Computed values

BaHI (P4/nmm)
functional: r2SCAN+rVV10
mean atomic volume: 28.5 Å^3/atom
experiment: volume 30.56 Å³/atom (diffraction)

MgGa₂TiO₆ (R3)
functional: DFT (r2SCAN)
mean atomic volume: 9.9 Å^3/atom

CsInSe₂ (C2/c)
functional: r2SCAN+rVV10
mean atomic volume: 35.2 Å^3/atom

Sr2PdSn6 (P-3m1)
functional: DFT (r2SCAN)
mean atomic volume: 27.0 Å^3/atom

Na₆UMo₄O₁₈ (P1̄)
functional: DFT (r2SCAN)
mean atomic volume: 15.0 Å^3/atom
experiment: volume 14.95 Å³/atom (diffraction)

TiMoRe₂ (Fm3̄m)
functional: DFT (r2SCAN)
mean atomic volume: 15.1 Å^3/atom

LiCaGdS₃ (C2/m)
functional: DFT (r2SCAN)
mean atomic volume: 21.6 Å^3/atom

Co₂RhNi₃Mg₆ (Immm)
functional: hybrid DFT (HSE06)
mean atomic volume: 13.7 Å^3/atom